Computed values

| compound | space group | case | method | remark | result | observed |
|---|---|---|---|---|---|---|
| YSrBS₄(001) surface | No. 11 | top layer Sr, then S | r²SCAN | - | E_surf 0.5 J m⁻² | - |
| ZnHgSeTe(112̄0) surface | No. 156 | thickness t = 6.4 Å | HSE | - | calculated direct gap Eg,dir 2.117 eV | - |
| TiTa2O6 | C2/m | - | r²SCAN | - | enthalpy of formation -3.0 eV per atom | - |
| AgBaSeF | No. 129 | F 1s level | HSE | - | binding energy relative to the valence band maximum 682.68 eV | - |
| Ca₂BrClF₂ | No. 99 | - | r2SCAN+rVV10 shifted to the HSE06 gap | - | index of refraction at 589 nm for light polarized perpendicular to the c-axis 1.78; refractive index for 589 nm light polarised parallel to the c-axis 1.74 | - |
| Al₂GaBP₄ | No. 6 | - | HSE | - | cell volume per atom 18 Å³ per atom | - |
| AlKS₂ | No. 166 | - | HSE | - | minimum optical phonon frequency ω_min at the Γ point (imaginary modes negative) 115.6 cm-1 | - |
| Pb7Br2F12 | P-6 | - | r²SCAN | - | me* (∥ ab) 2.4 mₑ; electron mass parallel to the c-axis 0.88 mₑ | - |
| Sn₅PtK₄Ge₄ | No. 107 | - | r2SCAN+rVV10 | - | cell volume per atom 34 Å³ per atom | - |
| MnFe2CoNi2 | Pmmm | on the lattice of MnFe2PtNi2 | GGA-PBEsol | - | average nearest-neighbor distance 2.519 Å; avg. NN distance at the Co site (12 neighbors) 2.545 Å | - |
| strontium yttrate | No. 227 | magnesium-on-yttrium substitution | r2SCAN with HSE06 band edges | - | no. of unpaired e⁻ (charge +1) 0.00; no. of unpaired e⁻ (charge 0) 1; no. of unpaired e⁻ (charge -1) 0.00 | - |
| Al₂O₃ with a Ta₃Ti overlayer | - | - | r2SCAN with HSE06 band edges | a learned potential made the glass; doubtful | Schottky barrier height for holes 4.552 eV | - |
| rhombohedral perovskite CuLaO₃ | - | under biaxial strain of -1% in the (0001) plane | r²SCAN | - | unit cell dimension a 5.438 Å; c 13.29 Å; density ρ 7.333 g/cm³; average nearest-neighbor distance 2.044 Å; shortest La–neighbor distance in the first coordination shell 2.472 Å; longest La–neighbour distance in the first coordination sphere 2.725 Å | unstrained CuLaO3 (R-3c): a = 5.499, c = 13.217 Å (diffraction) |
| BiAu₄Ag | No. 216 | - | r²SCAN | - | Drude plasma frequency 3.59 eV; root-mean-square Fermi velocity 5.90 ×10⁵ m/s; ρ0 × λ 25.0 ×10⁻¹⁶ Ω m² | - |
| Pd₂LuSi | No. 62 | - | r²SCAN | - | stiffness matrix element C11 202 GPa; stiffness matrix element C12 119 GPa; stiffness matrix element C13 109 GPa; stiffness matrix element C22 258 GPa; stiffness matrix element C23 94.1 GPa; stiffness matrix element C33 203 GPa | - |
| Ga₂MgSiAs₄ | No. 121 | magnesium-on-gallium antisite, growth conditions giving the lowest defect formation energy | r2SCAN with HSE06 band edges | - | ΔHf (EF = E_VBM + Eg/2) 0.25 eV | - |
| Ag₂AcGe₂ | No. 139 | - | r²SCAN | - | 6d-projected electron count per Ac site in the occupied bands 2.2; DOS-weighted average of E − EF over occupied Ac 6d states -3.00 eV; 5f-projected electron count per Ac site in the occupied bands 0.4; DOS-weighted average of E − EF over occupied Ac 5f states -3.58 eV; 4d-projected electron count per Ag site in the occupied bands 9.7; DOS-weighted average of E − EF over occupied Ag 4d states -5.22 eV | - |
| Sc3Hf2Zn3 | Immm | - | r²SCAN | - | ρ × λ (worst axis) 33.9 ×10⁻¹⁶ Ω m² | - |
| Zn₂Tb₃Nd | No. 123 | - | r²SCAN | 4f moments left out | net magnetization 0.0 μB/atom | - |
| a-AlNbTiOx (Al:Nb:Ti = 88:7:5) | - | - | r2SCAN+rVV10 | a learned potential made the glass | density ρ 3.408 g/cm³; Young's modulus 148.609 GPa; average cation coordination number 4.748; mean bond length 1.833 Å; energy of formation -3.193 eV per atom | - |
| ZnSrBaO₃ | No. 63 | - | r2SCAN shifted to the HSE06 gap | - | energy at which direct absorption first reaches 1 per micrometre 3.84 eV; calculated offset of the absorption onset above the band gap 0.03 eV; energy at which direct absorption first reaches 10 per micrometre 4.96 eV; direct contribution to the absorption coefficient at 589 nm 0.00 per μm; ideal solar cell efficiency η (thickness L = 0.5 μm, direct absorption) 0.2 % | - |
| BaCaGeS4 | P21/m | - | r2SCAN+rVV10 | - | cell volume per atom 25 Å³ per atom | - |
| stannous sulfide | No. 198 | - | r2SCAN+rVV10 | - | net magnetization 0.0 μB/atom | - |
| LaKTe₄ | No. 125 | - | HSE | - | calculated Eg^dir 1.82 eV; calculated band gap including spin-orbit coupling 0.92 eV; calculated minimum vertical band gap in the presence of SOC 1.71 eV | - |